| compound | symmetry | system | functional | remark | calculated band gap [eV] | expt. |
|---|---|---|---|---|---|---|
| LiCuCl2 | R-3m | - | DFT (r2SCAN) | - | 3.25 | - |
| alpha-rhombohedral B | - | - | DFT (LDA) | - | 1.37 | B (phase not stated): band gap = 1.5 eV (300 K) |
| inverse Heusler Ti2MnAl | - | - | DFT (r2SCAN) | - | 0.00 | - |
| cubic BaF2 | - | - | BLYP+D3 | - | 6.72 | band gap = 10.5 eV |
| Pd | Fm-3m | at 4 GPa | PBE+SOC | - | 0.00 | Pd (Fm-3m) at ambient pressure: band gap = 0 eV (a metal, no gap) |
| AlB2-type YB2 | - | -1.5% biaxial strain in the (10-10) plane | DFT-PBE | - | 0.00 | unstrained YB2 (P6/mmm): band gap = 0 eV (metallic, no gap) |
| rutile SnO2 | No. 136 | +1.5% biaxial strain in the (001) plane | r2SCAN+D3(BJ) | - | 1.56 | unstrained SnO2 (P42/mnm): band gap = 3.47 eV (298 K) |
| SrMg2Se3 | No. 36 | - | hybrid DFT (HSE06) | - | 3.27 | - |
| BAlN2 | Pmc21 | - | DFT-PBEsol | - | 3.93 | - |
| half-Heusler ScNiSb | F-43m | - | GW (G0W0 from PBE) | - | 0.66 | band gap = 0.38 eV (Arrhenius fit of resistivity) |
| ordered AgI0.5Br0.5 | No. 123 | - | WC | - | 0.21 | - |
| Sm2Lu2BiSb | I4mm | - | DFT (r2SCAN) | 4f levels left out | 0.00 | - |